Crystal; Symmetry; Case; measured; Theory; Remark; Result
Pt; -; at 1.5 gigapascals; Pt (Fm-3m) at ambient pressure: volume 15.09 Å³/atom (diffraction); MEAM (force field); -; volume per atom 15.0 Å³/atom
monoclinic N2O4; P2_1/c; -; -; r2SCAN+D4; -; theoretical band gap E_g 3.00 eV
AuPdSb4; P2_1/c; -; -; DFT (r2SCAN); -; volume per atom 24.2 Å³/atom
Cs2SiP2; Ibam; -; -; hybrid DFT (HSE06); -; theoretical minimum direct energy gap 2.36 eV
CrAlO3; R3c; double counting: following, kelvin: 600; -; PBEsol+DMFT at 600 K; -; "proportion of states on the magnetic ions at the poorer edge of the DMFT band gap, defined as 0 if the gap is absent or set by a broad band 82 %; site-averaged persistent magnetic moment μ_Cr in DMFT 2.9 Bohr magnetons"
fluorite-type NiSi2; -; -; volume 13.17 Å³/atom (diffraction); CHGNet 0.3.0 (machine-learned potential); -; volume per atom 13.1 Å³/atom
Al3FeBa2O8; P3; -; -; r2SCAN+U; the magnetic order is undecided; "site magnetic moment (max.) 3.75 Bohr magnetons; magnetization 0.27 T; energy gain of the FM state over the most stable alternative spin configuration 0.0 meV per magnetic atom"
GeBrI; P3m1; sheet, 1 layer; -; DFT (LDA); -; cleavage energy E_cl 0.16 J m-2